DFT results

formula, space group, system, method, volume [Å^3/atom], experiment
C₁₀H₂₂CoN₄O₁₆P₄, "P1̄, No. 2", -, r2SCAN+U+rVV10, 9, -
Eu₄LuSn₃S₁₂, "Pmc2₁, No. 26", -, r2SCAN meta-GGA, 23, -
InP, "P4₂/mnm, No. 136", -, GFN1-xTB (tight binding), 28, InP (F-43m): volume = 25.03 Å³/atom (diffraction)
ordered Sn₀.₁₂₅Si₀.₈₇₅, "R3m, No. 160", -3% biaxial strain in the (0001) plane, MS0, 21, -
BaAgP₀.₅Sb₀.₅, "P6₃/mmc, No. 194", random mixed crystal, r2SCAN+rVV10, 28, -
Ca₀.₇₅₄Sr₀.₂₄₆O, "Fm3̄m, No. 225", random mixed crystal, r2SCAN meta-GGA, 15, -
NbW₈, "I4/mmm, No. 139", -, PET-OMat-S (machine-learned potential), 16, -
Tl₂F₅, "C2/c, No. 15", -, r2SCAN meta-GGA, 14, -
Fe₃B, "I4̄2m, No. 121", -3% biaxial strain in the (001) plane, DFT (PBEsol), 9, -
In₃Se₂S₂, "C2/m, No. 12", -, DFT (PBEsol), 23, -
Zr₆CuAu, "Pm3̄, No. 200", -, r2SCAN meta-GGA, 21, -
ZrSc₅Ru₂Pt₄, "I4/mmm, No. 139", -, SG4, 17, -
Y₁₁PdF₃₆, "P1, No. 1", -, r2SCAN meta-GGA, 12, -
wolframite-type MgWO4, P2/c, -, PET-OMAD-S (machine-learned potential), 11, volume = 10.98 Å³/atom (diffraction)
SrCa₃Pt, "Cmmm, No. 65", -, r2SCAN meta-GGA, 35, -
TiNbMoRu, "F4̄3m, No. 216", -, HSE06 hybrid DFT, 15, -